Computed values

With r²SCAN+rVV10, we obtain for orthorhombic BiIrSSe2 (Pnma, No. 62) a density of 9.02 g cm⁻³, an energy above the convex hull of competing phases of 38 meV per atom and a crystal binding energy relative to isolated atoms of 4.14 eV atom⁻¹. With r²SCAN+rVV10, we obtain for Ca3Bi2 (Cmc21) an enthalpy of formation of -1.00 eV atom⁻¹. As measured, Ca3Bi2 (phase not stated) has a formation enthalpy of -528 kJ/mol. Calculations on rhombohedral Cu2Eu3NP2 (R-3m, No. 166) with DFT-r2SCAN yield an atomic volume of 18.8 Å3/atom. Calculations on orthorhombic Bi2Li4O5 (Cmcm, No. 63) with DD-r²SCANH with spin-orbit coupling yield a DD-r2SCANH minimum direct gap minus fundamental gap of 0.00 eV. With r²SCAN+rVV10, we obtain for tetragonal GeMg2Se4 (I-42m, No. 121) a density of 3.82 g cm⁻³, an energy above the convex hull of competing phases of 58 meV per atom and a crystal binding energy relative to isolated atoms of 3.58 eV atom⁻¹. Calculations on NaAgRe2O8 (I-4) with r²SCAN+rVV10 yield an enthalpy of formation of -1.71 eV atom⁻¹. With r²SCAN+rVV10, we obtain for rhombohedral BrCs5I4 (R-3m, No. 166) a magnetic moment of 0.00 μB/atom. With DFT-r2SCAN, we obtain for KCuMoS4 (P4/nbm) an atomic volume of 26.1 Å3/atom. With DFT-r2SCAN, we obtain for orthorhombic LiPo3Sr (Cmcm, No. 63) a density of 7.11 g cm⁻³, an energy above the convex hull of competing phases of 45 meV per atom, a crystal binding energy relative to isolated atoms of 2.95 eV atom⁻¹ and a total density of states (TDOS) at E_F of 0.14 per eV per atom. Calculations on TiGeSb (P4/nmm) with r²SCAN+rVV10 yield an atomic volume of 18.6 Å3/atom. In the lab, it shows a volume of 18.76 Å³/atom (295 K, diffraction). With DFT-HSE06, we obtain for orthorhombic BrN2Nb3O4 (Pmm2, No. 25) a theoretical direct band gap of 2.47 eV. With DFT-PBEsol, we obtain for tetragonal HfNbO6Pb2 (I4mm, No. 107) (on the lattice of Pb2HfTiO6) a mean nearest-neighbour (NN) spacing of 2.138 Å and a mean bond length between the Nb site and its 6 nearest neighbours of 1.985 Å. With r²SCAN+D4, we obtain for monoclinic BrCl7P2 (Cm, No. 8) an atomic volume of 29.1 Å3/atom. Calculations on orthorhombic AsFeTi (Pnma, No. 62) with DFT-PBE yield a magnetic moment of 0.00 μB/atom. With DFT-r2SCAN, we obtain for orthorhombic Li4Sb4Sr3 (Immm, No. 71) an enthalpy of formation of -1.04 eV atom⁻¹. Calculations on cubic HfZn (Pm-3m, No. 221) with DFT-r2SCAN yield an enthalpy of formation of -0.23 eV atom⁻¹. Calculations on Tb3O4I (Cmcm) with DFT-PBE (remark: 4f moments left out) yield a magnetic moment of 0.00 μB/atom. Calculations on Mg4ZnTe5 (I-4) with DFT-HSE06 yield a theoretical direct band gap of 3.10 eV. With r²SCAN, of the electrons alone, at long wavelengths, we obtain for tetragonal indium(II) sulfide (I4/mmm, No. 139) a refractive index of 3.360 and a birefringence of 0.280. Calculations on trigonal CdHgTe3Zn (P3m1, No. 156) with DFT-PBEsol yield a G_VRH of 16.49 GPa, a Hill-averaged Young's modulus of 44.00 GPa, a stiffness matrix element C11 of 68.67 GPa, a stiffness matrix element C12 of 32.15 GPa and a stiffness matrix element C13 of 29.69 GPa. Calculations on hexagonal BP2W3 (P-62m, No. 189) with DFT-PBE yield a magnetic moment of 0.00 μB/atom. With linear response in PBEsol, we obtain for tetragonal AsRh2SbSr (I4mm, No. 107) a λ_ep of 0.63. With DFT-r2SCAN, we obtain for tetragonal BaCu2O5Sm (P4/mmm, No. 123) (remark: 4f moments left out) a maximum local magnetic moment of 0.63 Bohr magnetons, a saturation magnetisation μ_0M_s of 0.00 T, a magnitude of the spin polarization at the Fermi level of 0.0 % and an energy advantage of parallel spin alignment over the best alternative arrangement of -70 meV per magnetic atom. With r²SCAN, we obtain for InSe, doped with 10^17.45 cm⁻³ P, grown at 650 °C with anion share 1 a log₁₀(p/cm⁻³) of 17.09, a thermal ionisation energy of the acceptor of 0.109 eV, a log₁₀(solubility/cm⁻³) of 17.09 and a supersaturation of the dopant of 0.0713 eV. Calculations on orthorhombic HfSiTa (Ima2, No. 46) with vdW-DF2 yield an enthalpy of formation of -0.42 eV atom⁻¹. Calculations on cubic potassium metatantalate (-0.75% biaxial strain in the (001) plane) with rev-vdW-DF2 yield a strain energy E_s of 2.303 meV per atom and an average in-plane stress (tensile positive) of -3.847 GPa. With DFT-PBEsol, we obtain for cubic As4BGa3 (P-43m, No. 215) an atomic volume of 20.2 Å3/atom. Calculations on hexagonal lanthanum oxysulphide (at 8 GPa) with DFT-PBEsol yield a theoretical minimum direct energy gap of 3.369 eV. Calculations on cubic barium difluoride with DFT-PBEsol yield a lowest zone-center optical phonon frequency (negative if imaginary) of 182.9 1/cm, a directionally averaged lattice thermal conductivity κ_L at 300 K of 6.482 W m-1 K-1 and a lattice thermal conductivity (κ_xx + κ_yy + κ_zz)/3 at 300 K with one isotope per element of 6.496 W m-1 K-1. Experiment gives it a thermal conductivity of 11.7 W/(m K). With DFT-r2SCAN, we obtain for hexagonal CsF3V (P63/mmc, No. 194) a maximum local magnetic moment of 2.16 Bohr magnetons, a saturation magnetisation μ_0M_s of 0.00 T and an energy advantage of parallel spin alignment over the best alternative arrangement of -164 meV per magnetic atom. Calculations on orthorhombic DyS3Sc (Pnma, No. 62) with DFT-HSE06 (remark: 4f levels left out) yield a theoretical bandgap of 2.73 eV. With anisotropic Eliashberg theory in r²SCAN, we obtain for hexagonal BaSn3 (P63/mmc, No. 194) an anisotropic Migdal–Eliashberg critical temperature T_c calculated with r²SCAN of 2.8 K.